Calculations on Cd5Se4Te (space group R3m, #160) (+1% equibiaxial strain in (11-20)) with r2SCAN meta-GGA yield a cell volume per atom of 30 Å^3/atom. With r2SCAN+U, we obtain for MnAlPaO5 (space group C2/c, #15) an energy above the ground-state hull of 272 meV/atom, a mass per unit volume of 7.27 g/cm3 and a formation energy with SOC of -3.069 eV atom⁻¹. With r2SCAN+U, we obtain for CsCaUCl6 (space group P-31c, #163) a Ca–Cl nearest-neighbor distance of 2.74 angstrom, a U–Cl nearest-neighbor distance of 2.78 angstrom and a Cs–Cl nearest-neighbor distance of 3.52 angstrom. With GGA-PBEsol, we obtain for a Re-for-Si substitution in SiO2 (space group P6_322, #182) (1 out of 12) a net spin magnetisation per cell of 1 μ_B and a largest on-site spin moment of 0.474 μ_B. With r2SCAN meta-GGA, we obtain for Ta2Ni3Ga (space group P6_3/mmc, #194) an imaginary part of the interband dielectric function at 0.5 eV of 62, an imaginary part of the interband dielectric function at 0.75 eV of 59, an imaginary part of the interband dielectric function at 1 eV of 50, an imaginary part of the interband dielectric function at 1.25 eV of 43, an imaginary part of the interband dielectric function at 1.5 eV of 32 and an imaginary part of the interband dielectric function at 2 eV of 24. With r2SCAN meta-GGA, we obtain for RuSi4P4 (space group P1, #1) (remark: signs depend on the cell's orientation) a piezoelectric strain constant d11 of 1.3 pC/N, a piezoelectric strain constant d12 of 0.1 pC/N, a piezoelectric strain constant d13 of -0.7 pC/N, a piezoelectric strain constant d14 of 0.0 pC/N, a piezoelectric strain constant d15 of 0.3 pC/N and a piezoelectric strain constant d16 of -0.3 pC/N. With r2SCAN+U and HSE06, we obtain for La2ZnCoO6 (space group R-3, #148) a highest LO frequency of the IR-active modes of 681 cm^-1. With HSE06 with spin–orbit coupling, we obtain for p-type conduction in chalcopyrite InGaSb2 a peak thermoelectric power factor per relaxation time at room temperature of 4.1 ×10¹⁰ W/(m K² s), a peak thermoelectric power factor per relaxation time at 600 K of 12 ×10¹⁰ W/(m K² s) and a peak thermoelectric power factor per relaxation time at 900 K of 26 ×10¹⁰ W/(m K² s). Calculations on C8H23AgN2O5 (space group P-1, #2) with r2SCAN+rVV10 yield a bulk modulus of 16 GPa. With WC, we obtain for PbB2Te4 (space group I422, #97) (remark: doubtful) an electron band mass of 0.41 m_e. Calculations on BiCuZrS4 (space group Imma, #74) with r2SCAN meta-GGA yield an occupation n_6s per Bi atom of 2.0, a band center ε_6s − E_VBM of occupied Bi states of -10.18 eV, an occupation n_6p per Bi atom of 2.1, an occupation n_3d per Cu atom of 9.7, a band center ε_3d − E_VBM of occupied Cu states of -1.51 eV and an occupation n_4d per Zr atom of 2.6. Calculations on ZrMoNi2Si4 (space group P4mm, #99) with r2SCAN meta-GGA yield an enthalpy of formation of -0.5 eV atom⁻¹. Experimentally, Pt2Al (Pmma) has a formation enthalpy of -264 kJ/mol (quoted from the de Boer 1988 and Pretorius 1991 compilations). Calculations on Pt2Al (space group I4/mmm, #139) with optPBE-vdW yield an enthalpy of formation of -0.8 eV atom⁻¹. Calculations on Sr(SH)Cl (space group C2/m, #12) with HSE06 hybrid DFT yield a computed electronic band gap of a single layer of 5.39 eV. Calculations on TmAgSn (space group P6_3mc, #186) with r2SCAN meta-GGA yield an unscreened plasma energy ħω_pl of 2.1 eV, a root-mean-square Fermi velocity of 0.56 ×10⁶ m/s, a spin-summed density of states at the Fermi energy of 0.12 per eV per atom, a λe-ph of 0.09, an electron–phonon transport coupling constant λtr of 0.10 and an energy below which phonons contribute 50% of the transport coupling constant λtr of 11 meV. Calculations on the MoO2(100) (tugarinovite structure)/La(111) interface with r2SCAN+rVV10 yield an interface spacing of 1.37 angstrom. Calculations on KTiO3 (space group C2/m, #12) with GGA-PBEsol yield a lowest optical phonon frequency at Γ (imaginary shown as negative) of 29.14 cm^-1, an average electronic part of the relative permittivity of 5.201 and a n_avg (long-wavelength limit, mean over directions) of 2.281. With r2SCAN+rVV10, we obtain for the 119Sn Mössbauer effect in Rb2SnI2Cl2 (space group I4/mmm, #139) a chemical isomer shift of tin relative to SnO2 or CaSnO3 of 4.15 mm/s, a quadrupole splitting (QS) at the Sn site of 0.39 mm/s, a principal EFG component Vzz at the Sn site of -4.76 ×10²¹ V/m² and an asymmetry parameter η of the Sn EFG tensor of 0.00. With r2SCAN+rVV10 shifted to the HSE06 gap, we obtain for CaY2Se4 (space group Imma, #74) a long-wavelength index of refraction of 2.44, an optical dielectric constant of 5.94, a n at 589 nm of 2.63, a double refraction at long wavelengths of 0.058, a birefringence at 589 nm of 0.087 and a direct optical absorption onset E_onset at 1 μm⁻¹ of 2.96 eV. With r2SCAN meta-GGA, we obtain for Sr2Au4Ge3Sb (space group P-4m2, #115) a lightness (L*) of 73, a CIELAB a* (+ red, − green) of 0.00, a CIE 1976 b* coordinate of -2 and a C*ab of 2. With r2SCAN meta-GGA, we obtain for ScHf4P5 (space group R-3m, #166) (remark: metallic, and in good metals electrons carry most of the heat) a ratio of bulk modulus to shear modulus of 1.67, a speed of longitudinal sound waves of 5.46 km/s, a shear wave velocity of 3.15 km/s, an average acoustic velocity of 3.50 km/s, a Debye temperature θD of 397 K and a theoretical minimum κL of 0.95 W m-1 K-1. With DFT-LDA, we obtain for HfZrZnIn (space group I4/mmm, #139) a D(E) averaged from about 0.4 eV below to about 0.4 eV above EF of 0.813 states/eV per atom. Calculations on Y4Ge5Si2 (space group P2/m, #10) with r2SCAN meta-GGA yield a reflectivity (450 nm) of 54 %, a reflectivity (550 nm) of 58 %, a reflectivity (633 nm) of 61 % and a reflectivity (650 nm) of 62 %. Calculations on Sc5Pd6In (space group Immm, #71) with r2SCAN meta-GGA yield a g(EF) of 0.56 per eV per atom.